DFT results

formula  space group  case  functional  remark  result  experiment
HfTiSe$_4$  P2/m  -  HSE06 + SOC  -  intrinsic σ/τ at 300 K 0.012 ×10¹⁸ per Ω m s; intrinsic σ/τ at 600 K 0.51 ×10¹⁸ per Ω m s; intrinsic σ/τ at 900 K 2.4 ×10¹⁸ per Ω m s  -
GaSiS  R-3m  -  r2SCAN+rVV10  -  bulk modulus 44 GPa  -
amorphous Ge49Se40Te11  -  -  r2SCAN with HSE06's shift  a learned potential made the glass; this method failed a lab check: Tauc gap, between like materials  theoretical Tauc band gap 0.679 eV  -
lead diiodate (Pb(IO$_3$)$_2$)  Pbcn  -  r2SCAN+rVV10  -  upper limit of the phonon spectrum 793 cm⁻¹; mean phonon frequency 313 cm⁻¹; Debye characteristic temperature from the first moment of the phonon spectrum 601 K; maximum phonon gap 212 cm⁻¹; zero-point energy (ZPE) 58.2 meV atom⁻¹; specific heat c$_v$ at 298 K 0.321 J/g·K  -
ThFe$_5$(10-11) surface  P6/mmm  outermost layer half a plane of Fe, subsurface ThFe$_2$  r²SCAN  -  electron work function 3.55 eV  -
SnSe2  R-3m  at 600 K  r2SCAN+rVV10  -  median speed of heat-carrying phonons along the lowest-κ direction 1.4 km s⁻¹; median lifetime of phonons carrying heat along the worst-conducting direction 43 ps  -
Li$_2$In$_5$As$_3$Te$_4$  Cmc2$_1$  -  r2SCAN+rVV10  -  ΔH$_f$ -0.57 eV/atom  -
LiCd2AlTe4  I-4  -  r2SCAN+rVV10  -  convex hull distance ΔE$_{hull}$ 2 meV atom⁻¹; atomization energy per atom 2.92 eV/atom; mass density 5.02 g cm⁻³; ΔH$_f$ (incl. SOC) -0.661 eV/atom  -
La$_6$As$_5$S  C2/m  -  r2SCAN+rVV10  -  volume-specific absorption cross-section σ$_{abs}$/V of a small sphere in H₂O (400–700 nm) 9.9 μm²/μm³; volume-specific absorption cross-section σ$_{abs}$/V of a small sphere in H₂O (700–1350 nm) 2.5 μm²/μm³  -
Y2Rh3IrSi4  P-4m2  -  r²SCAN  -  unscreened Drude plasma energy 3.90 eV; lowest principal unscreened plasma frequency 3.63 eV; negative of the ratio of the real to the imaginary part of the permittivity at 633 nm 0.06; absorptance averaged over the solar spectrum in the opaque limit 43 %; VLT (10 nm film) 29 %; absorptive part ε$_2$ of the interband dielectric function averaged from 800 to 2500 nm 30  -
La3SnS6  Cmc21  -  r2SCAN+rVV10  -  D(E$_F$) with spin-orbit interaction 0.12 per eV per atom  -
calcite-type zinc(II) carbonate  -  -  r2SCAN, at 300 K with vibrations  -  volume per atom 9.5 Å3/atom  volume 9.39 Å³/atom (diffraction)
Fm-3m SrS(100) on P63/mmc BN(0001)  -  -  r2SCAN+rVV10 with HSE06 band edges  -  ΔE$_v$ (SrS relative to BN) 1.72 eV; ΔE$_c$ (SrS relative to BN) -0.38 eV  -
Zn3BeS4  P63mc  -  r²SCAN  -  G-modulus 41 GPa; modulus of elasticity in tension 106 GPa  -
NbAuLi  Cmme  -  SevenNet-0 (machine-learned potential)  doubtful: it relaxed to a cell whose proportions differ from the given one's by over 8%; without LO-TO splitting  top zone-centre optical mode 421 cm⁻¹  -
CuIn2AsTe2  I-4m2  electrons  r2SCAN + SOC  The undoped crystal's own electrons and holes change the coefficient by 10 μV/K or more up to 10¹⁸ per cm³ at 600 K and up to 10¹⁹ at 900 K, and the second set's often at heavier doping and lower temperature too. Those values hang on the gap, and on giving electrons and holes the same relaxation time. r2SCAN usually makes a gap too narrow. HSE06 gives these bands a gap of 0.44 eV  Seebeck coefficient α for a doping density of 1e+19/cm³ at 300 K -45 μV K⁻¹  -
Ti$_4$NiSi$_4$  Pnma  -  r²SCAN  -  bulk modulus 152 GPa  -
CdVO$_3$Cl  Pnma  evaluated at temperature T = 300 K  r²SCAN  -  phonon frequency at which cumulative κ$_{lat}$ reaches 50% of the total 61 cm⁻¹; phonon frequency at which cumulative κ$_{lat}$ reaches 90% of the total 512 cm⁻¹  -
scheelite strontium tungsten oxide  I4$_1$/a  -  r²SCAN  -  percent change in lattice parameter a per 1% change in volume 0.28; percent change in lattice parameter c per 1% change in volume 0.43  -
RuPt$_3$  P4/nmm  external pressure of 2.5 GPa  PBEsol+DMFT  -  maximum dynamically screened moment of a d shell in the paramagnetic state 0.129 Bohr magnetons; largest instantaneous d-electron local moment 1.600 Bohr magnetons; quasiparticle mass enhancement 1.044  -
InGa$_2$PAs$_2$  I-4m2  -  r²SCAN  without LO-TO splitting  top zone-centre optical mode 341 cm⁻¹  -
I4/mmm La2O2Te(101) on I-42d CaGeN2(110)  -  -  r2SCAN+rVV10  -  work of interfacial separation 1.05 J/m2; minimum atom–atom distance between film and substrate 2.23 angstrom; interfacial dipole energy -0.882 eV  -
MgHf$_3$N$_4$  R-3m  -  r²SCAN  -  bulk modulus 233 GPa  -
HfMn$_2$Pt$_8$  C2/m  -  r²SCAN  -  volume per atom 15.5 Å3/atom  -